{"formula": "wurtzite-derived Mg2SbN3", "case": "N_i center", "xc": "r²SCAN with HSE06 band edges", "remark": "further charges may be stable", "unpaired electron count at charge +3": 0.00, "unpaired electron count at charge +2": 1, "unpaired electron count at charge 0": 1, "unpaired electron count at charge -1": 0.00}
{"formula": "orthorhombic ThLiRbTe3", "sg": "Cmcm, orthorhombic", "xc": "r²SCAN+rVV10", "average QTAIM charge of Rb [e]": 0.81, "average QTAIM charge of Li [e]": 0.87, "average QTAIM charge of Th [e]": 2.06, "average QTAIM charge of Te [e]": -1.24}
{"formula": "tetragonal UAsSb", "sg": "P4/nmm, tetragonal", "xc": "PBEsol", "volume [A^3/atom]": 23, "experiment": "volume 24.32 Å³/atom (diffraction)"}
{"formula": "amorphous Al–Si–O–N (25.8 at.% Al, 13.9 at.% Si, 48.3 at.% O and 12.1 at.% N)", "xc": "r²SCAN with HSE06's shift", "remark": "a learned potential made the glass", "theoretical Tauc band gap [eV]": 5.592, "RI at 633 nm": 1.723}
{"formula": "tetragonal Fe4OF6", "sg": "P42/nmc, tetragonal", "xc": "r²SCAN+U", "bulk modulus K [GPa]": 126}
{"formula": "Al-terminated AlB2(0001)/Ag(001) interface", "xc": "r²SCAN+rVV10", "work of separation (WoS) [J/m2]": 2.20, "adhesion work (no more than twice the surface energy of the metal) [J/m2]": 2.20, "angle of contact [deg]": 46, "interlayer distance at the interface [angstrom]": 2.04}
{"formula": "monoclinic TaLaBa2O6", "sg": "C2/m, monoclinic", "case": "Zr_La center, growth conditions giving the lowest defect formation energy", "xc": "r²SCAN with HSE06 band edges", "remark": "further charges may be stable", "formation energy at the VBM for charge state +1 [eV]": -3.92, "formation energy at the VBM for charge state 0 [eV]": 1.03}
{"formula": "tetragonal Ru4Mg17Ce2", "sg": "I-42m, tetragonal", "xc": "r2SCAN", "nearest-neighbour Ce–Ru distance [angstrom]": 2.27, "nearest-neighbour Mg–Ru distance [angstrom]": 2.77, "shortest Mg–Mg distance [angstrom]": 2.90}
{"formula": "cubic PtCo4Ti", "sg": "F-43m, cubic", "case": "-0.5% isotropic strain within the (111) plane", "xc": "PBEsol+DMFT", "largest long-lived d-shell local moment in the paramagnetic state [Bohr magnetons]": 0.633, "maximum instantaneous local moment of a d shell [Bohr magnetons]": 1.609, "effective mass enhancement": 1.925}
{"formula": "tetragonal Mn2Mg2SeTe3", "sg": "P-4m2, tetragonal", "xc": "HSE06", "remark": "not the ground state", "total magnetic moment per atom [μB/atom]": 1.2}
{"formula": "orthorhombic In4Ba5Te4S7", "sg": "Imm2, orthorhombic", "xc": "r2SCAN", "index of refraction for a-polarized light": 2.547, "refractive index nb (E ∥ b)": 2.384, "nc": 2.342}
{"formula": "orthorhombic Co3Rb2S4", "sg": "Ibam, orthorhombic", "xc": "r²SCAN and HSE06", "ωLO,max [1/cm]": 356}